formula & space group & system & functional & remark & result & measured \\
\hline
half-Heusler TaRuSb & - & fixed ZrRuSb cell & DFT-LDA & - & lowest optical phonon frequency at Γ (imaginary shown as negative) 142.0 cm-1 & - \\
FeIr$_3$ & Pmm2 & double counting: fixed, kelvin: 600 & PBEsol+DMFT at 600 K with a fixed double counting, paramagnetic & - & DMFT gap in the paramagnetic phase 0.0 eV; DMFT mass renormalization 2.3; DMFT-calculated electronic heat capacity coefficient per f.u. 33.1 mJ/(mol K²); largest persistent on-site moment along one axis in the paramagnetic DMFT solution 1.8 μB; largest single-axis instantaneous local moment from dynamical mean-field theory 2.42 μB & - \\
WCoSi & Cmcm & - & DFT (PBE) & - & crystallographic density D$_x$ 12.24 g/cc; signed distance to the hull of all other phases (positive above) -12 meV/atom; cohesive energy of the solid 6.41 eV/atom; total DOS at the Fermi energy 0.66 per eV per atom & - \\
TiFeP & Pnma & - & r2SCAN meta-GGA & - & crystallographic density D$_x$ 6.12 g/cc; cohesive energy of the solid 5.22 eV/atom & - \\
LiCaTaS$_4$ & Pnma & - & r2SCAN meta-GGA & - & crystallographic density D$_x$ 3.46 g/cc; signed distance to the hull of all other phases (positive above) 19 meV/atom; cohesive energy of the solid 4.92 eV/atom & - \\
YBiAl2Se6 & Pm & - & DD-r2SCANH with spin-orbit coupling & - & calculated band gap 2.0 eV & - \\
V$_{11}$Ga$_5$ & I422 & - & DFT (PBE) & - & crystallographic density D$_x$ 6.71 g/cc; signed distance to the hull of all other phases (positive above) 79 meV/atom; cohesive energy of the solid 4.63 eV/atom; total DOS at the Fermi energy 1.18 per eV per atom & - \\
NaB6 & Pm-3m & - & r2SCAN meta-GGA & - & maximum zone-center phonon frequency without the nonanalytic correction 1316 cm-1; lowest optical phonon frequency 140 cm-1; r.m.s. frequency √⟨ω²⟩ of the vibrational modes 666 cm-1 & - \\
GaAlBAs$_3$ & P3m1 & biaxial ε$_∥$ = +2%, (11$\bar{2}$0) plane & DFT (PBEsol) & - & E(ε) − E(0) 8.922 meV/atom; average in-plane normal stress (+ tensile, − compressive) 3.538 GPa & - \\
Na$_3$Mg$_2$Cd$_4$P$_5$ & R$\bar{3}$m & - & r2SCAN meta-GGA & - & formation enthalpy -0.5 eV/atom & - \\
TeClF$_5$ & P2$_1$ & - & r2SCAN+D4 & - & volume 18 Å3/atom & - \\
delta′-NbN & P63/mmc & +2% biaxial strain in the (0001) plane & DFT (PBEsol) & - & unit-cell parameter a 3.017 Å; lattice parameter c 5.452 Å; crystallographic density D$_x$ 8.261 g/cc; nearest-neighbor distance averaged over all atoms 2.212 Å; shortest N–neighbor distance in the first coordination shell 2.212 Å; maximum first-shell bond length around nitrogen 2.212 Å & unstrained NbN (cubic, Fm-3m): density 8.36 g/cm³ (theoretical density); unstrained NbN (hexagonal, P63/mmc): a = 2.968, c = 5.548 Å \\
cassiterite (SnO$_2$) & - & - & HSE06 hybrid DFT & - & calculated band gap 2.6 eV & band gap 3.5 eV (n-type electrode) \\
Tm2S3 & R-3c & - & HSE06 hybrid DFT & 4f levels left out & calculated lowest direct bandgap 3.79 eV & - \\
ordered Ta$_{0.5}$Nb$_{0.5}$N & P$\bar{3}$m1 & - & DFT (PBEsol) & - & DOS within ~0.2 eV of E$_F$ 0.186 states/eV per atom; shear modulus (VRH average) 218.9 GPa; VRH-averaged elastic modulus E 544.1 GPa; C$_{11}$ 645.6 GPa; C$_{12}$ 233.7 GPa; C$_{13}$ 188.1 GPa & - \\
KCu$_4$S$_3$ & Cmcm & - & r2SCAN+rVV10 & - & net spin moment 0.0 Bohr magnetons per atom & - \\
ordered Hf$_{0.5}$Zr$_{0.5}$V$_2$N$_3$ & C2/m & - & DFT-LDA & - & DOS within ~0.4 eV of E$_F$ 0.576 states/eV per atom & - \\
ScOCl & R-3m & - & vdW-DF3-opt2 & - & crystallographic density D$_x$ 3.30 g/cc; signed distance to the hull of all other phases (positive above) -54 meV/atom & - \\
Y$_2$B & R$\bar{3}$m & fixed Y$_2$C cell & DFT (PBEsol) & - & DOS within ~0.2 eV of E$_F$ 1.627 states/eV per atom; average v$_F$ 2.078 10⁵ m/s; direction-averaged ω$_p$ 3.300 eV; ħω_p,ab 3.620 eV; ħω_p,c 2.541 eV; direction-averaged resistivity scaling figure of merit (ρ$_{0λ}$) 10.87 10⁻¹⁶ Ω m² & - \\
TaFeAs & F$\bar{4}$3m & - & r2SCAN meta-GGA & - & crystallographic density D$_x$ 11.43 g/cc; signed distance to the hull of all other phases (positive above) 53 meV/atom; cohesive energy of the solid 5.53 eV/atom & - \\
LiSc(CN$_2$)$_2$ & P2/m & - & r2SCAN, of the electrons alone & - & refractive index anisotropy (Δn) 0.824; optical refractive index 2.105 & - \\
RbLiCrO4 & P31c & - & r2SCAN+rVV10 & - & compression modulus 36 GPa & - \\
Li$_2$MgGeO$_4$ & P4$_1$22 & - & HSE06 hybrid DFT & - & calculated lowest direct bandgap 5.84 eV & Li2MgGeO4 (orthorhombic Pmn2_1, Pmn21): band gap 5.47 eV (powder, 300 K, diffuse reflectance spectroscopy) \\
Cs$_5$Pb$_3$F$_{15}$ & P6$_3$mc & - & r2SCAN+rVV10 & - & formation enthalpy -2.7 eV/atom & - \\
HfPt2Zn & Fm-3m & - & r2SCAN meta-GGA & - & crystallographic density D$_x$ 16.15 g/cc; cohesive energy of the solid 5.72 eV/atom; total DOS at the Fermi energy 0.43 per eV per atom & - \\
KNO$_2$ & Cm & - & r2SCANh & - & calculated band gap 4.1 eV & - \\
Li2PdPb & F-43m & - & linear response in PBEsol & - & total EPC strength 0.47 & - \\
TlGa$_3$O$_6$ & Cm & - & a calculation of effective masses (r2SCAN on HSE06's structure, without spin-orbit coupling) & - & smallest principal effective mass of holes 1.97 mₑ; hole effective mass in the heaviest direction 8.09 mₑ; energy separation to the next band at the valence band maximum 0.23 eV; smallest splitting between the lowest and next conduction bands near the conduction band minimum 3.60 eV; minimum splitting between the top two valence bands near the VBM 0.00 eV & - \\
Cr$_2$SnS$_4$ & P2/m & - & r2SCAN+rVV10 & - & formation enthalpy -0.8 eV/atom & - \\
NaZn2InTe4 & Pmn21 & - & r2SCAN meta-GGA & - & calculated lowest direct bandgap 1.54 eV & - \\
HfS2 & - & sheet, two layers, turned 180°, S over Hf & PET-MAD-S 1.6+D3(BJ) (machine-learned potential) & - & bilayer binding energy 0.312 J/m² & - \\
Co2NiB3 & P21/m & - & r2SCAN meta-GGA & - & crystallographic density D$_x$ 7.54 g/cc; signed distance to the hull of all other phases (positive above) -7 meV/atom; cohesive energy of the solid 5.73 eV/atom; total DOS at the Fermi energy 0.24 per eV per atom & - \\